## fluorite-type AuIn2, under 8 GPa pressure
DFT-PBEsol results
V/N: 21.3 Å3/atom
measured: AuIn2 (Fm-3m) at ambient pressure: volume = 22.91 Å³/atom (diffraction)

## wurtzite ZnS in P63mc
DFT-PBEsol results
directionally averaged hole effective mass (harmonic mean): 0.426 m_0
VRH shear modulus G: 33.78 GPa
Young's modulus E in the Hill approximation: 88.65 GPa
elastic stiffness c11: 126.4 GPa
elastic stiffness c12: 59.89 GPa
measured: hole mass = 1.4 m_e (along c, top), shear modulus = 33.3 GPa (single crystal), Young's modulus = 87.3 GPa (single crystal), C11 = 122 GPa (single crystal, ultrasonic), C12 = 60 GPa (wurtzite (2H), single crystal, 298 K)